| crystal | symmetry | system | measured | method | remark | result |
|---|---|---|---|---|---|---|
| Na3Ca3InP4 | P63mc | (21-30) surface, ending in Na (out of NaCa) over Ca, Na (out of NaInP), P, P, NaCa, P, InP (out of NaInP), Ca (out of NaCa) and NaCa | - | DFT-r2SCAN | - | surface energy per unit area 0.54 J/m² |
| C14H14CdN6O3S2 | C2/c | - | - | DFT-HSE06 | - | calculated band gap 4.00 eV |
| K3Nd2TmSe6 | C2/m | - | - | r2SCAN+rVV10 | - | m_h* (∥ a) 0.53 m0; hole effective mass along the b axis 0.53 m0; effective mass of holes along c* 2.8 m0 |
| Ca2InAlO5 | Cmc21 | - | - | r2SCAN shifted to the HSE06 gap | - | refractive index along the a axis at 589 nm 1.90; b-axis refractive index at 589 nm 1.89; index of refraction for c-polarized light (589 nm) 1.86 |
| ordered Si0.5Ge0.25Sn0.25 | Cm | -1.5% uniaxial strain along [010] | - | DFT-r2SCAN | - | lowest ω_opt(Γ) (< 0 if imaginary) 27.58 1/cm |
| Cu2SiSe3 | Cc | +1.5% biaxial strain in the (100) plane | - | DFT-PBEsol | - | median photon energy hν for optical transitions 2.881 eV; strain energy 3.917 meV atom⁻¹; mean in-plane stress σ_∥ (positive = tensile) 2.113 GPa |
| AlIn4PAs4 | Imm2 | at 4.5 GPa | - | DFT-r2SCAN | - | lowest ω_opt(Γ) (< 0 if imaginary) 42.28 1/cm |
| CdHgMg2S4 | I-42m | temperature: 300, mass of: Cd, mass: 65.4 | - | Boltzmann equation in r2SCAN, with Cd's mass set to 65.4 | - | relative coherence contribution to the lattice thermal conductivity at 300 K (BTE, r2SCAN, one element's mass changed) 4.09 %; relative weight of four-phonon processes in the scattering of heat-conducting phonons at 300 K after changing the mass of one atomic species (r2SCAN Boltzmann transport) 25.3 %; phonon MFP at 50% κ_L accumulation at 300 K from the r2SCAN BTE with the atomic mass of one element modified 16.4 nm; lattice thermal conductivity along the a axis at 300 K from the Boltzmann transport equation in r2SCAN with the atomic mass of one element changed 4.21 W/(m K); κ_l,b (300 K, BTE, r2SCAN, mass substitution on one element) 4.21 W/(m K); κ_L along c at 300 K (r2SCAN BTE, mass of one atomic species changed) 2.09 W/(m K) |
| ordered HgS0.75Se0.25 | I4/mmm | - | - | DFT-r2SCAN | - | volumetric mass density 9.355 g/cm3; mean nearest-neighbor separation 2.748 Å; unit-cell edge length a 5.596 Å; unit-cell edge length c 11.08 Å; average distance from the Hg site to its 6 nearest neighbors 2.789 Å |
| Ag3Sn | P63/mmc | (0001) surface, 9.5 Å film | - | rev-vdW-DF2 | doubtful | workfunction 4.59 eV |
| PtS2Cl2 | C2/m | - | - | vdW-DF-cx | - | lowest ω_opt(Γ) (< 0 if imaginary) 104.6 1/cm |
| cristobalite-type GeO2 | P41212 | - | GeO2 (P42/mnm): volume = 9.23 Å³/atom (diffraction) | DFT-HSE06 | - | mean atomic volume 15.6 Å3/atom |
| HfB2O5 | P21/c | temperature: 300 | - | DFT-HSE06 | - | HSE06 lattice thermal conductivity κ_lat in the c direction at 300 K from the phonon Boltzmann equation 13.57 W/(m K) |
| Al2SbAs | P-4m2 | interstitial As | - | DFT-HSE06 | - | transition level ε(0/-) measured from the VBM 0.84 eV; transition level ε(0/-) measured down from the CBM 0.55 eV |
| Bi2GeTe4 | R-3m | - | volume = 29.61 Å³/atom (diffraction) | r2SCAN+D4 | - | mean atomic volume 32.8 Å3/atom |
| Ca2Rb3I2Cl5 | I4/mmm | - | - | r2SCAN+rVV10 | - | number of 4p electrons per rubidium atom in filled states 6.0; centre of gravity of the occupied Rb 4p states with respect to the top of the valence band -9.59 eV; number of 5p electrons per iodine atom in filled states 5.7; centre of gravity of the occupied I 5p states with respect to the top of the valence band -0.47 eV; number of 3p electrons per chlorine atom in filled states 5.8; centre of gravity of the occupied Cl 3p states with respect to the top of the valence band -2.21 eV |
| PuCoSrO6 | P-31c | - | - | r2SCAN+U | - | hull distance 102 meV atom⁻¹; volumetric mass density 6.47 g/cm3 |
| NiO4F2 | Pca21 | - | - | r2SCAN+rVV10 and HSE06 | - | k²_max (thickness-shear mode) 0.2 %; maximum effective transverse piezoelectric coefficient e_31,f 0.05 C/m2; largest piezoelectric energy harvesting (PEH) figure of merit 0.09 GPa |
| C32H37BrO5 | P1 | - | - | r2SCAN+rVV10 | - | VB1–VB2 splitting 0.10 eV |
| Sn3S2Se2Te2 | P3m1 | - | - | rev-vdW-DF2 | - | ΔH_f -0.26 eV per atom |
| Cd2MgO3 | Cc | holes | - | HSE06 + spin-orbit coupling | - | Seebeck coefficient at 300 K and a carrier concentration of 1e+18 cm⁻³ 663 uV/K; Seebeck coefficient at 300 K and a carrier concentration of 1e+19 cm⁻³ 466 uV/K; Seebeck coefficient at 300 K and a carrier concentration of 1e+20 cm⁻³ 281 uV/K; Seebeck coefficient at 300 K and a carrier concentration of 1e+21 cm⁻³ 140 uV/K |
| SnGe8C | R3m | - | - | DFT-r2SCAN | - | density of states N(E) averaged over approximately E_F ± 0.2 eV 0.074 states/eV per atom |
| CoNbTe2 | P3m1 | - | - | r2SCAN+rVV10 | - | principal EFG component V_zz at the Co site -0.25 ×10²¹ V/m²; asymmetry parameter of the electric field gradient at Co 0.00; absolute value of the nuclear quadrupole coupling constant of cobalt 2.49 MHz; highest nuclear quadrupole resonance frequency of cobalt 0.535 MHz; principal EFG component V_zz at the Nb site 3.30 ×10²¹ V/m²; asymmetry parameter of the electric field gradient at Nb 0.00 |
| UNa2F8 | I4/mmm | - | - | DFT-r2SCAN | - | mean atomic volume 14.4 Å3/atom |
| Ni4Ta2O9 | P-3c1 | - | - | r2SCAN+U | - | ΔH_f -2.15 eV per atom |
| Mg2ScLa5 | I4/mmm | - | - | DFT-r2SCAN | - | absolute value of the nuclear quadrupole coupling constant of magnesium 0.678 MHz; highest nuclear quadrupole resonance frequency of magnesium 0.202 MHz |
| Li3AlMo2O6(AsO4)2 | P-1 | - | - | DFT-r2SCAN | - | constant-volume specific heat (Cv, 298 K) 0.639 J/g·K |
| Na2S5 | Pnma | - | - | r2SCAN shifted to the HSE06 gap | - | direct-transition absorption onset at α = 1 × 10⁴ cm⁻¹ 2.91 eV; calculated offset of the absorption onset above the band gap 0.11 eV; direct-transition absorption onset at α = 10 × 10⁴ cm⁻¹ 3.38 eV; direct contribution to the absorption coefficient at 589 nm 0.00 per μm; maximum theoretical PV efficiency for a 0.5-micrometer-thick absorber (direct absorption only) 5.8 % |
| Cr12Ge6O27Cl4F2 | C2 | - | - | r2SCAN+U+rVV10 | - | maximum local moment m_max 2.41 μ_B; magnetization 0.00 T; energy gain of the FM state over the most stable alternative spin configuration -82 meV per magnetic atom |
| HfS3 | P21/m | - | HfS3 (monoclinic ZrSe3-type, P21/m): smallest direct gap = 2.3 eV (nanostructure, UV-vis-NIR absorption) | HSE06+D3(BJ) | - | calculated E_g (direct) 1.997 eV |
| ReCa2NaN4 | Pmn21 | - | - | DFT-r2SCAN | - | bulk modulus K 61 GPa |
| ordered BaSe0.75S0.25 | R-3m | n-type carriers | - | r2SCAN + spin-orbit coupling | - | maximum power factor divided by relaxation time at 300 K 10 ×10¹⁰ W/(m K² s); maximum power factor divided by relaxation time at 600 K 28 ×10¹⁰ W/(m K² s); maximum power factor divided by relaxation time at 900 K 46 ×10¹⁰ W/(m K² s) |